First-principles data

Within r²SCAN+rVV10, a-Zn-Mg-O (cation ratio Zn:Mg = 74:26) (remark: a learned potential made the glass; this method failed its lab check; its conductivities tend to be low) is found to have a Allen-Feldman thermal conductivity (100 K) of 0.463 W/(m K), a Allen-Feldman thermal conductivity (150 K) of 0.603 W/(m K), a Allen-Feldman thermal conductivity (200 K) of 0.700 W/(m K), a Allen-Feldman thermal conductivity (250 K) of 0.765 W/(m K), a Allen-Feldman thermal conductivity (400 K) of 0.864 W/(m K) and a Allen-Feldman thermal conductivity (500 K) of 0.893 W/(m K).
Within r2SCAN, Sc2Ti11Mo8Pt3B24 [Pmmm] is found to have a volume of 10.4 Å³/atom.
Electrons in the conduction band of K2MgB4N4H20 [#88] was studied in HSE06 + spin-orbit coupling, where its Seebeck coefficient at 600 K (doping 1e+18 per cm³) equals -590 μV/K, its Seebeck coefficient at 600 K (doping 1e+19 per cm³) equals -393 μV/K, its Seebeck coefficient at 600 K (doping 1e+20 per cm³) equals -203 μV/K and its Seebeck coefficient at 600 K (doping 1e+21 per cm³) equals -44 μV/K.
Within r²SCAN+rVV10, Ba2SrAs [#160] is found to have a site moments (Sr) of 0.14 μB.
Ba2CaMoO6 [#12] was studied in r²SCAN + spin-orbit coupling, where its r2SCAN gap with the coupling equals 2.58 eV.
tetragonal TaP(001) with a hexagonal Ru(0001) overlayer was studied in r²SCAN+rVV10, where its shortest distance across equals 2.57 Å and its contact potential equals 0.447 eV.
Within r2SCAN, TbNi12B6 [#166] is found to have a permittivity at 633 nm (ε1) of -5.4 and a permittivity at 633 nm (ε2) of 17.
Within CAM-B3LYP, ilmenite-type CaSnO3 (-1% uniaxial strain along [11-20]) is found to have a lowest optical phonon at the zone centre (negative if imaginary) of 161.0 cm⁻¹.
Within r2SCAN, MnPd4Al [#12] is found to have an electrons per atom (filled shells, Mn 3d) of 5.4, a band centre from the Fermi level (filled shells, Mn 3d) of -3.26 eV, an electrons per atom (filled shells, Pd 4d) of 9.4, a band centre from the Fermi level (filled shells, Pd 4d) of -3.08 eV, an electrons per atom (filled shells, Al 3p) of 2.1 and a band centre from the Fermi level (filled shells, Al 3p) of -4.20 eV.
Al in place of Si at the interface of Mo(110) on 4H-SiC(0001) (1.22×10¹⁴ per cm²) was studied in r2SCAN (remark: a lone dopant may differ; an idealized interface; this method failed its lab check on Si and Ge), where its shift of the electron barrier (doped less clean) equals 0.45 eV.
V substituting for Bi in Ba2BiTaO6 [R-3] (1 in 4) was studied in LC-ωPBE (remark: doubtful), where its calculated widest gap near the Fermi level equals 7.235 eV. Experimentally, Ba2BiTaO6 (R-3) has a band gap of 3.2 eV (film, 40 nm, optical absorption).
Na2SrIrO4 [I-4m2] was studied in r2SCAN, where its distance to the next valence band of its spin equals 0.41 eV.